At the r2SCAN+rVV10 level, AgGaCl5 in P-1 shows a formation enthalpy of -1.01 eV atom⁻¹. At the PET-OMAD-S (machine-learned potential) level, ZrTi2B6 in R-3m shows a formation enthalpy of -1.08 eV atom⁻¹. At the r2SCAN level, Mg4ZnTe5 in R3m shows a formation enthalpy of -0.95 eV atom⁻¹. At the optB88-vdW level, CaBiI in P2_1/m shows a formation enthalpy of -1.12 eV atom⁻¹. At the r2SCAN level, Cs2Ag2F9 in C2/m shows a formation enthalpy of -1.74 eV atom⁻¹. According to SevenNet-l3i5 (machine-learned potential), BP in P-6m2 has a formation enthalpy of 1.02 eV atom⁻¹. In the lab, BP (F-43m) shows a formation enthalpy of -115 kJ/mol (from β-rhombohedral boron and white phosphorus, at 298 K, by fluorine combustion calorimetry). According to PBEsol, rutile SnO2 in P42/mnm (started as rutile) has a formation enthalpy of -1.78 eV atom⁻¹. Experiment gives it a formation enthalpy of -1.996 eV/atom (291 K). According to r2SCAN, CrMn in Fd-3m has a formation enthalpy of 0.05 eV atom⁻¹. According to PBEsol, TiTaSi2 in R-3m has a formation enthalpy of -0.31 eV atom⁻¹. At the PBEsol level, M'-YTaO4 in P2/c (started as Pc) shows a formation enthalpy of -3.34 eV atom⁻¹. When it is measured, the formation enthalpy is -2067 kJ/mol (M' monoclinic, powder, 298 K, oxide melt solution calorimetry with literature oxide enthalpies). At the r2SCAN level, KLaTc2O6 in Pmma shows a formation enthalpy of -2.32 eV atom⁻¹. At the r2SCAN+U level, TiTcO4 in P2_1/c shows a formation enthalpy of -2.53 eV atom⁻¹. At the r2SCAN level, AlB2-type ThAl2 shows a formation enthalpy of -0.50 eV atom⁻¹. In the lab, it shows a formation enthalpy of -140 kJ/mol, or -0.485 eV/atom (298 K, direct synthesis calorimetry). According to HSE06+D3, LiCuO2 in C2/m has a formation enthalpy of -1.09 eV atom⁻¹. According to r2SCAN+rVV10, Li2MgH4 in Pbam has a formation enthalpy of -0.37 eV atom⁻¹. At the PET-MAD-S 1.6 (machine-learned potential) level, LuScInN3 in I4mm shows a formation enthalpy of -1.42 eV atom⁻¹. At the HSE06 level, SrTa2O6 in P4/mmm shows a formation enthalpy of -3.10 eV atom⁻¹. According to r2SCAN+rVV10, Rb2Pt3O4 in R-3m has a formation enthalpy of -0.81 eV atom⁻¹. At the r2SCAN level, CrSi2 in P6_422 (remark: doubtful: it includes the strain energy of another functional's geometry) shows a formation enthalpy of -0.23 eV atom⁻¹. When it is measured, the formation enthalpy is -23 kcal/mol (298 K). At the r2SCAN+rVV10 level, MgIn2Se4 in P21/m shows a formation enthalpy of -0.89 eV atom⁻¹. According to PBEsol, CuPt-ordered InGaSb2 in R3m has a formation enthalpy of -0.08 eV atom⁻¹. At the PBEsol level, scheelite SrWO4 in I41/a shows a formation enthalpy of -2.71 eV atom⁻¹. When it is measured, the formation enthalpy is -398.3 kcal/mol (298 K). According to r2SCAN, Li2Mn4CdP4 in P222 has a formation enthalpy of -0.60 eV atom⁻¹. According to r2SCAN, PuZn2 in Fd-3m has a formation enthalpy of -0.28 eV atom⁻¹.